With r²SCAN, harmonic, we obtain for SrS in Pm-3m a r2SCAN ratio of the top to the bottom of the first phonon gap (1 if gapless) of 1, a max. phonon freq. (r2SCAN) of 272 1/cm, a lowest zone-center optical phonon frequency (r2SCAN, negative if imaginary) of 125 1/cm, a harmonic heat capacity C$_V$ at 298 K (r2SCAN) of 47.8 J/(mol K), a r2SCAN Sr-projected mean phonon frequency ⟨ω⟩ of 100 1/cm and a square root of the one-axis MSD of strontium atoms at 298 K calculated with the r²SCAN functional of 0.140 Å. In the lab, SrS (Fm-3m) shows a heat capacity of 48.7 J/(mol K) (298 K).
With a learned potential, quasi-harmonic to first order, at constant pressure, on a structure that the potential relaxed and DFT didn't, we obtain for Ca$_4$Rh$_6$TlP$_6$ in Im$\bar{3}$m, cubic a MLIP-predicted specific heat at constant pressure at 300 K of 394 J/(mol K).
Calculations on InBNAs in R3m, rhombohedral with PET-OMAD-S (machine-learned potential) yield a lowest zone-center optical phonon frequency (negative if imaginary) of 106.8 1/cm, an average linear thermal expansion coefficient at 300 K of 8.226 ×10⁻⁶ K⁻¹, an α$_{⊥c}$(300 K) of 5.488 ×10⁻⁶ K⁻¹, a linear thermal expansion coefficient parallel to the c axis at 300 K of 13.70 ×10⁻⁶ K⁻¹, a thermodynamic Grüneisen parameter γ$_{th}$ at 300 K of 1.371 and a C$_p$(300 K) of 74.96 J/(mol K).
With PET-OMAD-S (machine-learned potential), we obtain for alpha-titanium (Ti) a lowest zone-center optical phonon frequency (negative if imaginary) of 135.9 1/cm, an average linear thermal expansion coefficient at 300 K of 3.933 ×10⁻⁶ K⁻¹, a thermodynamic Grüneisen parameter γ$_{th}$ at 300 K of 0.554, a C$_p$(300 K) of 23.33 J/(mol K) and a standard entropy at 298.15 K of 30.18 J/(mol K). As measured, it has a linear thermal expansion coefficient of 8.4 10⁻⁶/K (hcp, 298 K), a Grüneisen parameter of 1.2, a heat capacity of 25 J/(mol K) (hcp, 300 K) and a standard entropy of 7.24 cal/(mol K) (α, 298 K).
Calculations on rock salt potassium chloride (KCl) in Fm$\bar{3}$m, cubic (under 2 GPa pressure) with PET-OMAD-S (machine-learned potential) yield an average linear thermal expansion coefficient at 300 K of 26.26 ×10⁻⁶ K⁻¹, a thermodynamic Grüneisen parameter γ$_{th}$ at 300 K of 1.529, a C$_p$(300 K) of 49.90 J/(mol K) and a standard entropy at 298.15 K of 77.64 J/(mol K). Experimentally, KCl (Fm-3m) at ambient pressure has a linear thermal expansion coefficient of 36 10⁻⁶/K (293 to 333 K), a heat capacity of 12.31 cal/(mol K) (298 K) and a standard entropy of 19.8 cal/(mol K) (298 K, heat capacity integration). Experimentally, KCl (halite, Fm-3m) at ambient pressure has a Grüneisen parameter of 1.45.
Calculations on PdSn$_2$ in Fm$\bar{3}$m, cubic with PBEsol with the coupling to phonons yield a Sommerfeld constant γ of 3.79 mJ/(mol K²). Experiment gives PdSn2 (I41/acd) a Sommerfeld coefficient of 5.13 mJ/(mol K²) (at low temperatures, from the heat capacity, on a single crystal).
Calculations on Ru$_2$IrNi in P$\bar{6}$m2, hexagonal with PET-OMAD-S (machine-learned potential) yield a lowest zone-center optical phonon frequency (negative if imaginary) of 126.8 1/cm, an average linear thermal expansion coefficient at 300 K of 6.871 ×10⁻⁶ K⁻¹, an α$_{⊥c}$(300 K) of 5.782 ×10⁻⁶ K⁻¹, a linear thermal expansion coefficient parallel to the c axis at 300 K of 9.050 ×10⁻⁶ K⁻¹, a thermodynamic Grüneisen parameter γ$_{th}$ at 300 K of 2.082 and a C$_p$(300 K) of 94.36 J/(mol K).
With PET-MAD, anharmonic (SCPH), at 300 K, on a structure that the potential relaxed and DFT didn't, we obtain for TlCu$_4$Se$_3$ in P4/mmm, tetragonal (temperature: 300) a volume at 300 K from SCPH with a machine-learned potential of 19.91 Å³/atom and a MLP-based SCPH phonon entropy S$_{ph}$ at 300 K of 369.6 J/(mol K).
With self-consistent phonons (a learned potential corrected by r²SCAN+rVV10, on DFT's structure as the potential relaxed it when warm), we obtain for NaScTe2 in R-3m a lowest temperature of dynamical stability from SCPH with an r2SCAN-corrected MLIP of 0.0 K, a static ω of the softest cell-doubling phonon (T = 300 K, SCPH, r²SCAN-corrected ML potential) of 33 1/cm, a static ω(Γ) of the lowest optical branch at T = 300 K (SCPH, ML potential corrected to r2SCAN) of 90 1/cm, a static frequency of the softest supercell mode at 300 K from SCPH with an r2SCAN-corrected MLIP of 33 1/cm, a lattice vibrational entropy at T = 300 K (SCPH, ML force field corrected to r2SCAN) of 158.4 J/(mol K) and a vibrational free energy at 300 K from SCPH with an r2SCAN-corrected potential of -43.1 meV/atom.
With PBEsol, harmonic, we obtain for ZrMoC$_2$ in P6$_3$/mmc, hexagonal an edge ratio ν$_{high}$/ν$_{low}$ of the lowest-frequency vibrational band gap calculated with PBEsol (1 if no gap opens) of 1.7, a phonon zero-point energy (ZPE) with the PBEsol functional of 78.5 meV/atom, a vibrational entropy at 298 K (PBEsol) of 61.2 J/(mol K) and a harmonic lattice specific heat at 298 K computed with the PBEsol functional of 70.0 J/(mol K).
With PBEsol, quasi-harmonic to first order, at constant pressure, with the electrons' part, if any, we obtain for TaZn2 in Fd-3m a molar heat capacity C$_p$ at 300 K using the PBEsol functional of 72.9 J/(mol K).
Calculations on sodium yttrium sulfide (NaYS2) in R$\bar{3}$m, rhombohedral with LDA yield a lowest zone-center optical phonon frequency (negative if imaginary) of 136.5 1/cm, an average linear thermal expansion coefficient at 300 K of 16.04 ×10⁻⁶ K⁻¹, an α$_{⊥c}$(300 K) of 11.68 ×10⁻⁶ K⁻¹, a linear thermal expansion coefficient parallel to the c axis at 300 K of 24.76 ×10⁻⁶ K⁻¹, a thermodynamic Grüneisen parameter γ$_{th}$ at 300 K of 1.390 and a C$_p$(300 K) of 94.20 J/(mol K).
With a learned potential, harmonic, on a structure that the potential relaxed and DFT didn't, we obtain for ZrV$_2$H$_3$ in Cc, monoclinic (element: H) an upper edge divided by lower edge of the lowest-frequency gap in the phonon spectrum computed with a machine-learning force field (1 without a gap) of 3.65, a zero-point vibrational energy (ZPVE) from a machine-learning interatomic potential of 141.0 meV/atom, a vibrational entropy at 298 K from a machine-learning potential of 87.0 J/(mol K), an average vibrational frequency of H from a machine-learning potential of 1308 1/cm and a one-dimensional root-mean-square displacement of hydrogen at 298 K (MLIP) of 0.128 Å.
With PET-OMAD-S (machine-learned potential), we obtain for palladinite (palladium(II) oxide) (PdO) (under 15 GPa pressure) a standard entropy at 298.15 K of 38.32 J/(mol K). Measurements on PdO (P42/mmc) at ambient pressure find a standard entropy of 39.3 J/(mol K) (298 K).
Calculations on tantalum dihydride (TaH2) in P6$_3$mc, hexagonal (element: H) with PBEsol, harmonic yield an edge ratio ν$_{high}$/ν$_{low}$ of the lowest-frequency vibrational band gap calculated with PBEsol (1 if no gap opens) of 3.53, a phonon zero-point energy (ZPE) with the PBEsol functional of 162.0 meV/atom, a vibrational entropy at 298 K (PBEsol) of 40.8 J/(mol K), a harmonic lattice specific heat at 298 K computed with the PBEsol functional of 30.6 J/(mol K), an average H vibrational frequency (PBEsol) of 1240 1/cm and a DFT-PBEsol per-axis ⟨u²⟩^(1/2) of H at T = 298 K of 0.132 Å.
With PBE, we obtain for rock-salt BaS in Fm-3m an average linear thermal expansion coefficient at 300 K of 14.65 ×10⁻⁶ K⁻¹, a thermodynamic Grüneisen parameter γ$_{th}$ at 300 K of 1.537, a C$_p$(300 K) of 49.16 J/(mol K) and a standard entropy at 298.15 K of 80.84 J/(mol K). Experimentally, it has a linear thermal expansion coefficient of 12 10⁻⁶/K (cubic, 298 to 1273 K), a heat capacity of 49.37 J/(mol K) (298 K) and a standard entropy of 78.2 J/(mol K) (298.15 K, evaluated compilation).